Q: What does r2SCAN meta-GGA give for BaRhIn6 intermetallic in P4/mmm, No. 123?
A: The volume is 26.2 Å³/atom.

Task: estimate the r²SCAN+D3(BJ) result for 2H-tungsten(IV) sulfide in P63/mmc, No. 194 (+0.75% (0001) biaxial strain).
Answer: volume 18.2 Å³/atom
In the lab, unstrained WS2 (P63/mmc) shows a volume of 17.68 Å³/atom (diffraction).

Q: What does HSE06 hybrid DFT give for cesium chlorostannate in P-3m1, No. 164?
A: The volume is 33.4 Å³/atom.
Experimentally, Cs2SnCl6 (Fm-3m) has a volume of 30.77 Å³/atom (diffraction).

Q: What does DFT (PBEsol) give for Hg2SnSiAs4 in Ama2, No. 40?
A: The volume is 26.5 Å³/atom.

Task: estimate the MS0 result for CaZnSbH in P3m1, No. 156.
Answer: volume 19.6 Å³/atom

Q: What does HSE12s give for SrIrZn2 intermetallic in R3m, No. 160 (-4.5% (0001) biaxial strain)?
A: The volume is 21.3 Å³/atom.

Task: estimate the r2SCAN meta-GGA result for Hf2ZrFeIr2Al3 in Cm, No. 8.
Answer: volume 16.7 Å³/atom

Q: What does DFT (PBEsol) give for TaPt intermetallic in Pmma, No. 51?
A: The volume is 15.9 Å³/atom.

Task: estimate the TPSS result for Zr3GaC in Pm-3m.
Answer: volume 18.1 Å³/atom

Task: estimate the DFT (PBEsol) result for the zirconium palladium nickel phosphide Zr3Pd2Ni2P4 in Pm, No. 6.
Answer: volume 15.4 Å³/atom

Q: What does r²SCAN+rVV10 give for PtTe2 in R-3m?
A: The volume is 27.1 Å³/atom.
As measured, PtTe2 (P-3m1) has a volume of 24.43 Å³/atom (diffraction).

Q: What does r2SCAN meta-GGA give for Ca2FeAlAsO3 in P4/nmm, No. 129?
A: The volume is 13.4 Å³/atom.

Q: What does r2SCAN meta-GGA give for dipotassium hexafluorostannate in P42/mnm, No. 136?
A: The volume is 19.0 Å³/atom.

Q: What does r2SCAN meta-GGA give for WNi3 in P63/mmc (+2.4% biaxial strain in the (11-20) plane)?
A: The volume is 12.0 Å³/atom.

Task: estimate the DFT (PBEsol) result for the barium lutetium palladium phosphide BaLuPd2P2 in P-3m1, No. 164.
Answer: volume 20.4 Å³/atom

Q: What does DFT (PBEsol) give for PdNi2AgSn2 intermetallic in Cmmm, No. 65 (+1.6% (100) biaxial strain)?
A: The volume is 17.7 Å³/atom.

Q: What does rev-vdW-DF2 give for ZrAs2O6F2 in P-3m1, No. 164 (-2.4% [0001] uniaxial strain)?
A: The volume is 14.8 Å³/atom.

Task: estimate the r2SCAN meta-GGA result for CoPdAu2Sn4 intermetallic in C2/m, No. 12.
Answer: volume 20.3 Å³/atom

Task: estimate the r²SCAN+U result for MnV2O6 in C2/m.
Answer: volume 13.1 Å³/atom
Measurements on it find a volume of 11.39 Å³/atom (diffraction).

Task: estimate the r2SCAN meta-GGA result for osmium dinitride in R-3, No. 148.
Answer: volume 9.4 Å³/atom

Task: estimate the r²SCAN+rVV10 result for K2Cd2OSe2 in C2/m, No. 12.
Answer: volume 24.6 Å³/atom

Task: estimate the r²SCAN+rVV10 result for K2CaYbBi2 in P-4m2.
Answer: volume 39.6 Å³/atom

Task: estimate the DFT (PBEsol) result for HfTaPt10 intermetallic in C2/m, No. 12 (-2% (001) biaxial strain).
Answer: volume 15.2 Å³/atom

Q: What does DFT-LDA give for KRbH2F4 in I422, No. 97 (pressurized to 2 GPa)?
A: The volume is 12.6 Å³/atom.

Task: estimate the r²SCAN+U result for SCGO (SrGa3Cr9O19).
Answer: volume 10.3 Å³/atom

Q: What does r2SCAN meta-GGA give for Y6Zn2Ga intermetallic in Immm, No. 71?
A: The volume is 26.7 Å³/atom.

Task: estimate the r2SCAN meta-GGA result for Pd3Ga intermetallic in I4/mcm, No. 140.
Answer: volume 14.8 Å³/atom

Q: What does BLYP give for the lanthanum copper boride LaCu3B in Pm-3m, No. 221?
A: The volume is 16.4 Å³/atom.

Q: What does HSE06 hybrid DFT give for the barium calcium sulfide Ba3CaS4 in Pm-3m, No. 221?
A: The volume is 30.8 Å³/atom.

Task: estimate the DFT (PBEsol) result for the zirconium titanium palladium silicide ZrTiPd2Si4 in Pm, No. 6 (+1.5% (001) biaxial strain).
Answer: volume 15.3 Å³/atom

Task: estimate the r2SCAN meta-GGA result for the zinc chromium oxide Zn3Cr3O8 in R-3m, No. 166.
Answer: volume 10.4 Å³/atom

Task: estimate the r2SCAN meta-GGA result for the manganese iridium germanide MnIrGe2 in Pmmn, No. 59.
Answer: volume 14.8 Å³/atom